{"compound": "Ga6CuIr5", "space_group": "P2/m", "method": "DFT (r2SCAN)", "nearest neighbours (Ir–Ga) [Å]": 2.52, "nearest neighbours (Cu–Ga) [Å]": 2.62}
{"compound": "K2(HCO3)F·H2O", "space_group": "P21/m", "method": "DFT (r2SCAN)", "formation energy [eV per atom]": -1.7}
{"compound": "Sr2Pt2GaGe", "space_group": "P4mm", "method": "DFT (r2SCAN)", "lowest optical phonon at the zone centre (negative if imaginary) [cm⁻¹]": 10.77}
{"compound": "Bi2VTi4", "space_group": "I4/mcm", "method": "DFT (r2SCAN)", "formation energy [eV per atom]": -0.2}
{"compound": "Ni2Zr3Sc2", "space_group": "C2/m", "method": "DFT (r2SCAN)", "elastic constant (C46) [GPa]": -10.8}
{"compound": "Ba4IrS6", "space_group": "R-3c", "method": "DFT (PBEsol)", "formation energy [eV per atom]": -1.6}
{"compound": "SbSe2O6", "space_group": "R3", "method": "r²SCAN+rVV10", "interband ε2 (0.5 eV)": 0.00, "interband ε2 (0.75 eV)": 0.00, "interband ε2 (1 eV)": 0.00, "interband ε2 (1.25 eV)": 0.00, "interband ε2 (1.5 eV)": 0.00, "interband ε2 (2 eV)": 0.01}
{"compound": "Rh5Ti2MgB2", "space_group": "P4/mbm", "method": "DFT (r2SCAN)", "quadrupole coupling size (Ti) [MHz]": 11.5, "highest NQR line (Ti) [MHz]": 2.36, "field gradient Vzz (B) [×10²¹ V/m²]": 0.35, "field gradient's asymmetry (B)": 0.75, "quadrupole coupling size (B) [MHz]": 0.342, "highest NQR line (B) [MHz]": 0.186}
{"compound": "Sr2BN2F", "space_group": "Pnma", "system": "carbon-for-nitrogen substitution, 4c site (0.15, 0.25, 0.93)", "method": "hybrid DFT (HSE06)", "transition level above valence band (+1/0) [eV]": 0.50, "transition level below conduction band (+1/0) [eV]": 3.24, "transition level above valence band (0/-1) [eV]": 1.60, "transition level below conduction band (0/-1) [eV]": 2.14}
{"compound": "Zn2Mg5Sr", "space_group": "Immm", "method": "DFT (r2SCAN)", "mean Bader basin volume (Sr) [Å³]": 22.5, "mean Bader basin volume (Mg) [Å³]": 13.6, "mean Bader basin volume (Zn) [Å³]": 50.0}
{"compound": "CsSCN", "space_group": "Pnma", "method": "r²SCAN+rVV10 and r²SCAN", "electron Frohlich coupling": 4.47, "electron polaron binding [meV]": 90, "electron polaron mass [m_e]": 3.4, "hole Frohlich coupling": 11.6, "mean longitudinal polar phonon [meV]": 19}
{"compound": "VTa5Sb2", "space_group": "P-4m2", "method": "DFT (r2SCAN)", "plasma frequency [eV]": 2.31, "rms Fermi velocity [×10⁵ m/s]": 3.34, "resistivity times mean free path [×10⁻¹⁶ Ω m²]": 32.4, "lowest plasma frequency [eV]": 2.24, "highest plasma frequency [eV]": 2.34, "resistivity times mean free path along best axis [×10⁻¹⁶ Ω m²]": 32.2}
{"compound": "CrRb2Br6", "space_group": "Fm-3m", "method": "hybrid DFT (HSE06)", "sizes of the largest moments within atomic spheres (Cr) [μB]": 2.89}
{"compound": "C10H8Br4CdN2", "space_group": "P21/c", "method": "r²SCAN+rVV10", "mean Bader charge (N) [e]": -1.33, "mean Bader charge (H) [e]": 0.10, "mean Bader charge (Cd) [e]": 1.15, "mean Bader charge (C) [e]": 0.20, "mean Bader charge (Br) [e]": -0.34}
{"compound": "La3BC2Br2", "space_group": "Pnma", "method": "DFT (r2SCAN)", "colour CIELAB (L*)": 52, "colour CIELAB (a*)": -4, "colour CIELAB (b*)": -1, "colour CIELAB (C*)": 4}
{"compound": "Hg8Na", "space_group": "I4/mmm", "method": "DFT (r2SCAN)", "density [g/cm³]": 11.52, "energy above competing phases [meV/atom]": -1, "cohesive energy [eV/atom]": 0.64, "states at Fermi level [per eV per atom]": 0.20}
{"compound": "Pd6NiCr", "space_group": "P4/mmm", "method": "MACE-MPA-0 (machine-learned potential)", "remark": "not the ground state", "shear modulus (Hill average) [GPa]": 64.74, "Young's modulus (Hill average) [GPa]": 170.5, "elastic constant C11 [GPa]": 261.5, "elastic constant C12 [GPa]": 75.99, "elastic constant C13 [GPa]": 129.8, "elastic constant C33 [GPa]": 203.3}
{"compound": "NiGe", "space_group": "P4/nmm", "method": "DFT (PBEsol)", "phonon-limited resistivity at 300 K [μΩ cm]": 11, "experimental value": "NiGe (Pnma): resistivity = 22 μΩ cm (film, 295 K)"}
{"compound": "Sn2ZnF6", "space_group": "P21/c", "system": "valence-band holes", "method": "r²SCAN + SOC", "Seebeck coefficient at 900 K (doping 1e+18 per cm³) [μV/K]": 802, "Seebeck coefficient at 900 K (doping 1e+19 per cm³) [μV/K]": 604, "Seebeck coefficient at 900 K (doping 1e+20 per cm³) [μV/K]": 406, "Seebeck coefficient at 900 K (doping 1e+21 per cm³) [μV/K]": 206}
{"compound": "Pd5Mn2V", "space_group": "Pbam", "method": "DFT (r2SCAN)", "calculated band gap [eV]": 0.0}
{"compound": "TaMn2Ba3O9", "space_group": "C2/m", "method": "r²SCAN+U", "sizes of spin moments (with spin-orbit coupling, Mn) [μB]": 3.09}
{"compound": "Mn5Ga3", "space_group": "Cmmm", "method": "PBEsol+DMFT at 600 K with a fixed double counting", "magnetic ions' share of the states at the poorer edge of the gap by DMFT, taken as 0 if there is no gap or a wide band sets it [%]": 0.00}
{"compound": "BiCa2Na3O6", "space_group": "Fddd", "system": "(0 0 1) surface plane, terminated by Na over CaO2, from the bulk band edges", "method": "DFT (r2SCAN)", "surface ionization energy [eV]": 4.6}
{"compound": "Ni15Co2Sc2", "space_group": "P63/mmc", "method": "DFT (r2SCAN)", "magnetic moment [μB per atom]": 0.6}
{"compound": "Ga2ZnCu4Ti", "space_group": "P4/mmm", "method": "DFT (r2SCAN)", "electrons per atom (filled shells, Ga 4s)": 1.3, "band centre from the Fermi level (filled shells, Ga 4s) [eV]": -7.37, "electrons per atom (filled shells, Ga 4p)": 3.1, "band centre from the Fermi level (filled shells, Ga 4p) [eV]": -3.69}
{"compound": "Zr2HfSiC4", "space_group": "P3m1", "system": "at 10 GPa", "method": "DD-RSH-CAM", "calculated smallest direct gap [eV]": 1.484}
{"compound": "CrTiHfSi2", "space_group": "Cmmm", "method": "DFT (LDA)", "remark": "doubtful: the cell and its end members may not have kept one structure", "energy of mixing from Hf2CrSi2 and Ti2CrSi2 in the P4/mbm structure [meV/atom]": 9.688}
{"compound": "IrMoTa2", "space_group": "P4/mmm", "method": "DFT (r2SCAN)", "quadrupole coupling size (Mo) [MHz]": 3.27, "highest NQR line (Mo) [MHz]": 0.980}
{"compound": "ZnGdCsTe3", "space_group": "Cmcm", "method": "DFT (r2SCAN)", "formation energy [eV per atom]": -1.3}
{"compound": "film of Hf5Si3 on InP (001)", "method": "r²SCAN with HSE06 band edges", "remark": "this method failed its lab check", "electron barrier [eV]": 0.29, "hole barrier [eV]": 1.05}
{"compound": "Sr3Zn2Ga", "space_group": "P4/mmm", "method": "DFT (r2SCAN)", "colour CIELAB (L*)": 83, "colour CIELAB (a*)": 1, "colour CIELAB (b*)": 0.00, "colour CIELAB (C*)": 1}
{"compound": "Re2MoTa", "space_group": "Fm-3m", "system": "(1 1 0) surface plane", "method": "DFT (r2SCAN)", "surface energy [J/m²]": 3.0}